DFT results

r2SCAN+U+rVV10 predicts that triclinic Tl2CrUCl8 (No. 2) has a number of 6s electrons per thallium atom in filled states of 2.0, a band center ε_6s − E_VBM of occupied Tl states of -3.92 eV, a number of 6p electrons per thallium atom in filled states of 0.7, a number of 3d electrons per chromium atom in filled states of 4.6, a band center ε_3d − E_VBM of occupied Cr states of -1.59 eV and a number of 6d electrons per uranium atom in filled states of 2.1.
DFT-r2SCAN predicts that tetragonal Ni2Pd9Ag (No. 123) has a net magnetization of 0.39 μB per atom.
DFT-r2SCAN predicts that orthorhombic YPt4Ga (No. 63) has a volume-normalized absorption cross section of a small nanosphere in water (400–700 nm) of 14 μm²/μm³ and a volume-normalized absorption cross section of a small nanosphere in water (700–1350 nm) of 4.0 μm²/μm³.
r2SCAN+U gives Ba3MnMo2O9 (C2) an average Bader volume per Ba atom of 21.6 Å³, an average Bader volume per Mn atom of 9.4 Å³, an average Bader volume per Mo atom of 9.3 Å³ and an average Bader volume per O atom of 12.7 Å³.
DFT-r2SCAN gives orthorhombic BaAl2Si3O4N4 (No. 36) a volume per atom of 13.2 Å³/atom. As measured, it has a volume of 13.14 Å³/atom (298 K, diffraction).
DFT-r2SCAN predicts that orthorhombic Sr3InAlSn2 (No. 44) has a number of 5s electrons per tin atom in filled states of 1.5, an occupied Sn 5s band centre relative to EF of -7.38 eV, a number of 5p electrons per tin atom in filled states of 3.7 and an occupied Sn 5p band centre relative to EF of -1.93 eV.
DFT-r2SCAN predicts that tetragonal CuGa3As2Se2 (No. 115) has an a-axis lattice thermal conductivity at 300 K (r2SCAN, phonon BTE) of 12.37 W/(m K), a component of the lattice thermal conductivity tensor along b at 300 K (DFT-r2SCAN, BTE) of 12.37 W/(m K), a κL along c at 300 K (r2SCAN-BTE) of 7.34 W/(m K), a cutoff MFP giving half of the total lattice thermal conductivity at 300 K by the BTE with the r2SCAN meta-GGA of 143.1 nm, a κL (avg., isotopically pure, 300 K, r2SCAN-BTE) of 10.84 W/(m K) and a τ_4ph⁻¹/τ_tot⁻¹ for heat-carrying modes (r2SCAN-BTE, T = 300 K) of 11.9 %.
r2SCAN+rVV10 predicts that TaB (111) [Cmcm] on top of Sb2Te2Se (0001) [R-3m] has a d_min (film–substrate) of 2.26 Å and an interface dipole of -0.137 eV.
SevenNet-l3i5 (machine-learned potential) gives orthorhombic Ir3WO8 (No. 71) a frequency of the lowest Γ-point optical mode (negative values denote imaginary frequencies) of 107.4 1/cm.
r2SCAN+U predicts that orthorhombic NaTiF4 (No. 60) has an unsigned quadrupole coupling constant (QCC) of Ti of 16.0 MHz and a highest ν_NQR(Ti) of 3.42 MHz.
r2SCAN shifted to the HSE06 gap predicts that cubic SrLa2O4 (No. 227) has a direct optical absorption onset E_onset at 10 μm⁻¹ of 5.60 eV, an α at 589 nm (direct transitions only) of 0.00 per μm and a maximum theoretical PV efficiency for a 0.5-micrometer-thick absorber (direct absorption only) of 0.0 %.
DFT-r2SCAN gives BaLa2Mg3 (P4/mmm) a (ρλ)_max (worst transport axis) of 27.6 ×10⁻¹⁶ Ω m².
DFT-r2SCAN gives SrCa2Al2Ge2 (Immm) a reflectivity (450 nm) of 43 %, a reflectivity (550 nm) of 42 %, a reflectivity (633 nm) of 43 % and a reflectivity (650 nm) of 44 %.
SevenNet-0 (machine-learned potential) gives orthorhombic TaIr2Co (No. 40) a G_Hill of 57.60 GPa, an isotropic Young's modulus in the Voigt–Reuss–Hill (VRH) scheme of 162.0 GPa, an isotropic Poisson ratio (VRH) of 0.407, a polycrystalline longitudinal sound velocity of 4.497 km s⁻¹, a polycrystalline transverse sound velocity of 1.784 km s⁻¹ and a Debye temperature ΘD from the average sound velocity of 247.8 K.
DFT-r2SCAN gives HfPtCuZn (F-43m) a nearest-neighbour bond length d(Hf–Cu) of 2.72 Å, a nearest-neighbour bond length d(Hf–Pt) of 2.72 Å and a nearest-neighbour bond length d(Pt–Zn) of 2.72 Å.
rev-vdW-DF2 gives a sheet of TlCuSe (P4/nmm) (1 layer) a cleaving energy of 0.38 J/m².
DFT-r2SCAN gives hexagonal ScTi3Ga3 (No. 176) an ε2 at 3 eV excluding the intraband (Drude) term of 15 and an ε2 at 5 eV excluding the intraband (Drude) term of 8.6.
DFT-r2SCAN gives cubic VMnRuIr (No. 216) a V 3d PDOS at EF (states/eV/V atom) of 0.45, a Mn 3d PDOS at EF (states/eV/Mn atom) of 0.18, a Ru 4d PDOS at EF (states/eV/Ru atom) of 0.18 and an Ir 5d PDOS at EF (states/eV/Ir atom) of 0.14.
DFT-r2SCAN predicts that orthorhombic Y2CrN3 (No. 71) has a highest spin moment in any atom-centred sphere of 1.91 μ_B.
r2SCAN with HSE06 band edges predicts that a lithium-on-zinc substitution in β-NaFeO2-type zinc germanium nitride (remark: further charges may be stable) has a (0/-1) charge transition level above the VBM of 0.43 eV and a (0/-1) charge transition level below the CBM of 2.82 eV.
r2SCAN with HSE06 band edges gives N on O's site in Sr2ScTaO6 (P21/c) (site 4e at 0.32 0.23 0.03) (remark: further charges may be stable) an E_ZPL (electron capture, initial charge 0) of 3.13 eV, a Franck–Condon shift for electron capture at charge 0 of 1.28 eV, a mean phonon energy of the q → q − 1 electron-capture transition with q = 0 of 54 meV, a lower bound to the Huang-Rhys S factor for electron capture at a centre in charge state 0 of 23.5, a classical barrier for electron capture by multiphonon emission at a center of charge 0 of 0.67 eV and a PL peak position for radiative electron capture by the 0 charge state of 1.85 eV.
optPBE-vdW predicts that WCu2Al8 (C2/m) (on the lattice of WMo2Al8) has a density of states N(E) averaged over approximately EF ± 0.4 eV of 0.411 states/eV per atom.
r2SCAN+rVV10 gives orthorhombic BaCaMgSe3 (No. 63) an energy above the ground-state hull of 49 meV/atom, a crystal binding energy relative to isolated atoms of 4.42 eV/atom and a mass per unit volume of 4.32 g/cm^3.
DFT-r2SCAN gives rhombohedral Ca4RhAg3 (No. 166) a bulk modulus B0 of 47 GPa.
DFT-PBEsol predicts that monoclinic BiSbIn2S6 (No. 6) has an electron effective mass of 0.28 m₀.
r2SCAN+rVV10 predicts that the hexagonal SrAgBi(10-10) surface (No. 194) (Ag (out of AgBi) termination above Bi (out of AgBi) and 2 Sr) has a displacement of surface silver atoms away from the middle of the slab of -0.30 Å.
DFT-r2SCAN predicts that orthorhombic VRuIrPt (No. 47) has a Vzz(V) of -0.97 ×10²¹ V/m², a quadrupole asymmetry parameter for vanadium of 0.45, an unsigned quadrupole coupling constant (QCC) of V of 1.22 MHz, a highest ν_NQR(V) of 0.257 MHz, a Vzz(Ru) of -2.81 ×10²¹ V/m² and a quadrupole asymmetry parameter for ruthenium of 0.52.
r2SCAN+rVV10 predicts that triclinic GaC3H7S2 (No. 2) has a DOS effective mass md* of the conduction band of 0.89 m₀, an effective conduction band density of states (300 K) of 2.1e+19 cm⁻³, an energy difference between the first and second conduction bands of 0.82 eV, an effective mass of holes of 4.0 m₀, a valence-band density-of-states effective mass of 6.3 m₀ and an effective density of states in the valence band at 300 K of 3.9e+20 cm⁻³.
r2SCAN+U gives tetragonal In2NpO6 (No. 136) a nearest-neighbour bond length d(Np–O) of 2.07 Å and a nearest-neighbour bond length d(In–O) of 2.14 Å.
DFT-r2SCAN predicts that Ba2Lu2O5 (Ima2) (at 600 K) has a phonon thermal conductivity of 1.5 W/(m K), a monoisotopic lattice thermal conductivity of 1.5 W/(m K), a lattice thermal conductivity at a grain size of 100 nm of 1.2 W/(m K), a lattice thermal diffusivity αL of 0.66 mm²/s, a CV of 2.23 MJ/(m³ K) and a heat-capacity-weighted anharmonic linewidth-to-frequency ratio in percent of 7.8.
DFT-r2SCAN gives monoclinic Sc2(SeO3)(SeO4)(TeO3) (No. 14) (at 300 kelvin) a frequency below which phonons contribute 50% of κL of 41 1/cm and a frequency below which phonons contribute 90% of κL of 263 1/cm.
r2SCAN+rVV10 gives triclinic C17H9Cl2NO3Zn (No. 2) a number of 2p electrons per carbon atom in filled states of 2.6, a band center ε_2p − E_VBM of occupied C states of -5.30 eV, a number of 2p electrons per oxygen atom in filled states of 4.4, a band center ε_2p − E_VBM of occupied O states of -4.92 eV, a number of 3p electrons per chlorine atom in filled states of 5.7 and a band center ε_3p − E_VBM of occupied Cl states of -1.57 eV.